Calculated properties

jacobsite (MnFe2O4) (start: HSE06) was studied in G0W0@HSE06, where its G₀W₀(HSE06) fundamental gap equals 2.34 eV, its minimum direct quasiparticle gap within a single spin channel (G_0W_0, HSE06 starting point) equals 2.34 eV, its CBM exchange splitting (G0W0, HSE06 starting point) equals 2.07 eV and its VBM spin splitting (G0W0, HSE06 starting point) equals 1.06 eV. Experimentally, MnFe2O4 (Fd-3m) has an optical gap of 1.5 eV (nanostructure, 6 nm, diffuse reflectance).
KZnCrO3 (R3m, rhombohedral) (start: HSE06) was studied in G0W0@HSE06, where its G₀W₀(HSE06) fundamental gap equals 4.81 eV, its minimum direct quasiparticle gap within a single spin channel (G_0W_0, HSE06 starting point) equals 4.91 eV, its CBM exchange splitting (G0W0, HSE06 starting point) equals 0.10 eV and its VBM spin splitting (G0W0, HSE06 starting point) equals 0.63 eV.
ilmenite-type NiMnO3 (start: HSE06) was studied in G0W0@HSE06, where its G₀W₀(HSE06) fundamental gap equals 3.50 eV, its minimum direct quasiparticle gap within a single spin channel (G_0W_0, HSE06 starting point) equals 3.54 eV, its CBM exchange splitting (G0W0, HSE06 starting point) equals 0.13 eV and its VBM spin splitting (G0W0, HSE06 starting point) equals 0.04 eV. When NiMnO3 (rhombohedral, R-3) is measured, the band gap is 2.2 eV (nanostructure, UV-visible absorption).
NiMn(CO3)2 (R-3, rhombohedral) (start: HSE06) was studied in G0W0@HSE06, where its G₀W₀(HSE06) fundamental gap equals 6.55 eV, its minimum direct quasiparticle gap within a single spin channel (G_0W_0, HSE06 starting point) equals 6.55 eV, its CBM exchange splitting (G0W0, HSE06 starting point) equals 0.59 eV and its VBM spin splitting (G0W0, HSE06 starting point) equals 0.73 eV.
Within G0W0@HSE06, MnF (R-3m, rhombohedral) (start: HSE06) is found to have a G₀W₀(HSE06) fundamental gap of 1.97 eV, a minimum direct quasiparticle gap within a single spin channel (G_0W_0, HSE06 starting point) of 2.72 eV, a CBM exchange splitting (G0W0, HSE06 starting point) of 0.00 eV and a VBM spin splitting (G0W0, HSE06 starting point) of 0.00 eV.
Within G0W0@HSE06, AgCoF3 (R-3c, rhombohedral) (start: HSE06) is found to have a G₀W₀(HSE06) fundamental gap of 4.53 eV, a minimum direct quasiparticle gap within a single spin channel (G_0W_0, HSE06 starting point) of 4.57 eV, a CBM exchange splitting (G0W0, HSE06 starting point) of 0.00 eV and a VBM spin splitting (G0W0, HSE06 starting point) of 0.00 eV.
CoCrF6 (P-1) (start: HSE06) was studied in G0W0@HSE06, where its G₀W₀(HSE06) fundamental gap equals 3.87 eV, its minimum direct quasiparticle gap within a single spin channel (G_0W_0, HSE06 starting point) equals 3.90 eV, its CBM exchange splitting (G0W0, HSE06 starting point) equals 4.01 eV and its VBM spin splitting (G0W0, HSE06 starting point) equals 2.03 eV.
Within G0W0@HSE06, RbCrS2 (R-3m) (start: HSE06) is found to have a G₀W₀(HSE06) fundamental gap of 3.27 eV, a minimum direct quasiparticle gap within a single spin channel (G_0W_0, HSE06 starting point) of 3.50 eV, a CBM exchange splitting (G0W0, HSE06 starting point) of 0.19 eV and a VBM spin splitting (G0W0, HSE06 starting point) of 0.17 eV.
InCrO3 (R-3) (start: HSE06) was studied in G0W0@HSE06, where its G₀W₀(HSE06) fundamental gap equals 3.89 eV, its minimum direct quasiparticle gap within a single spin channel (G_0W_0, HSE06 starting point) equals 4.29 eV, its CBM exchange splitting (G0W0, HSE06 starting point) equals 0.13 eV and its VBM spin splitting (G0W0, HSE06 starting point) equals 1.64 eV.
cubic perovskite AgNiF3 (start: HSE06) was studied in G0W0@HSE06, where its G₀W₀(HSE06) fundamental gap equals 4.95 eV, its minimum direct quasiparticle gap within a single spin channel (G_0W_0, HSE06 starting point) equals 4.98 eV, its CBM exchange splitting (G0W0, HSE06 starting point) equals 0.00 eV and its VBM spin splitting (G0W0, HSE06 starting point) equals 0.00 eV.
KCdCrO3 (P3m1, trigonal) (start: HSE06) was studied in G0W0@HSE06, where its G₀W₀(HSE06) fundamental gap equals 4.03 eV, its minimum direct quasiparticle gap within a single spin channel (G_0W_0, HSE06 starting point) equals 4.04 eV, its CBM exchange splitting (G0W0, HSE06 starting point) equals 0.13 eV and its VBM spin splitting (G0W0, HSE06 starting point) equals 0.00 eV.